Compound & Space group & Case & Method & Remark & Result & observed \\
\hline
AgMg2InTe4 & I-42m & (102) surface & r2SCAN+rVV10 & - & surface energy per unit area 0.45 J m-2 & - \\
ordered CaPd$_2$Ge$_{1.5}$Si$_{0.5}$ & P$\bar{4}$m2 & - & r²SCAN & - & K$_0$ 101 GPa & - \\
ZnP2 & Pna21 & - & HSE & - & calculated smallest direct gap 2.580 eV & ZnP2 (P43212): smallest direct gap 2.46 eV (at an unstated temperature) \\
MgY$_2$HfO$_6$ (magnesium yttrium hafnium oxide) & P2$_1$/c & (010) slab, 5.7-Å-thick slab & r²SCAN & - & calculated band gap 3.63 eV & - \\
CuTaS3 & Pnma & - & r²SCAN & - & bulk/shear modulus ratio 1.76; v$_l$ 3.90 km/s; transverse acoustic velocity 2.22 km/s; Debye-averaged speed of sound 2.47 km/s; Debye temperature θ$_D$ 271 K; minimal lattice thermal conductivity (k$_{min}$) 0.63 W m⁻¹ K⁻¹ & - \\
Sr$_2$V$_2$OF$_{10}$ & Cmce & - & r2SCAN+U & - & saturation magnetization 0.11 T; DOS spin polarization at E$_F$ 100 % & - \\
ReCl$_3$ (rhenium chloride) & R$\bar{3}$m & - & r2SCAN+rVV10 & - & mean on-site interatomic force constant (IFC) for Re 483 N/m; mean on-site interatomic force constant (IFC) for Cl 119 N/m & - \\
VSe (vanadium selenide) & P6$_3$/mmc & +2% (0001) biaxial strain, out-of-plane dimension fixed & TASK & not the ground state & net spin moment 1.50 Bohr magnetons per atom & - \\
ZnMn2Te4 & Fd-3m & (111) surface, ending in Zn over 3 Te & r2SCAN+rVV10 & - & WF 5.24 eV & - \\
melt-quenched amorphous Ge$_{0.42}$Se$_{0.31}$As$_{0.27}$ & - & - & r2SCAN+rVV10 & a learned potential made the glass & specific mass 4.84 g/cm3 & - \\
CdZn6Si42P6 & P-31m & - & r2SCAN+rVV10 & - & cell volume per atom 21.4 Å3/atom & - \\
Mg2HfZr3N6 & P3m1 & - & r²SCAN & - & shear modulus 127 GPa; modulus of elasticity in tension 315 GPa & - \\
V4Al23 & P63/mmc & at 300 K & r²SCAN & - & third-order anharmonic force in classically sampled thermal configurations as a percent of the harmonic force 15; percentage contribution of four-phonon processes to the scattering of heat-carrying phonons 5; 100 × κ$_C$/(κ$_P$ + κ$_C$) 16 & - \\
C$_{26}$H$_{36}$NiO$_4$P$_2$ & P$\bar{1}$ & - & r2SCAN+rVV10 & - & E$_{VBM}$ − E$_{VBM}$(opposite spin) 0.89 eV; energy separation between the spin-up and spin-down conduction band minima 0.01 eV & - \\
CaWO$_4$ (calcium tungsten oxide) & I4$_1$/a & under 6 GPa pressure & r2SCANh & - & calculated band gap 5.38 eV & - \\
MnRuPdGa & F-43m & - & r2SCAN+SOC & - & Pd orbital moment for magnetization along [1 $\bar{1}$ 1] 0.003 μ_B; Ru orbital moment for magnetization along [110] 0.014 μ_B; Pd orbital moment for magnetization along [110] 0.005 μ_B & - \\
ScAs$_3$S$_6$ & P$\bar{1}$ & - & r2SCAN+rVV10 & - & formation energy -0.64 eV/atom & - \\
Ca7GeN6 & Pbcn & - & r²SCAN & - & strongest infrared line wavenumber 361 cm⁻¹; I$_{IR}$ of the strongest band 1204 km/mol; total integrated IR intensity 14213 km/mol; highest polar longitudinal optical phonon frequency 715 cm⁻¹ & - \\
SrCuAu4Al2 & R-3m & - & r²SCAN & - & density of states at the Fermi level with spin-orbit coupling 0.34 per eV per atom & - \\
TaGa & Cmmm & - & HSE & - & Fermi velocity averaged over the Fermi surface 5.782 10⁵ m/s & - \\
HfRhNiCu intermetallic & Pmmm & - & r²SCAN & - & electronic density of states near the Fermi level (within about 0.2 eV) 0.268 states/eV per atom; Fermi velocity averaged over the Fermi surface 3.090 10⁵ m/s & - \\
RhPdSn2 & Pmc21 & - & r²SCAN & - & average QTAIM charge of Rh -0.69 e; average QTAIM charge of Pd -0.60 e; average QTAIM charge of Sn 0.64 e & - \\
La$_4$Co$_3$RuO$_{12}$ (lanthanum cobalt ruthenium oxide) & P$\bar{1}$ & - & r2SCAN+U & - & electron effective mass m$_e$* (4° off the b-axis) 1.8 m_0; electron effective mass along an axis tilted 26 degrees from [101] 9.8 m_0; electron effective mass along an axis tilted 7 degrees from [10$\bar{1}$] 14 m_0 & - \\
ZrGa$_2$ intermetallic & Cmmm & - & r²SCAN & - & mean on-site interatomic force constant (IFC) for Zr 178 N/m; mean on-site interatomic force constant (IFC) for Ga 102 N/m & - \\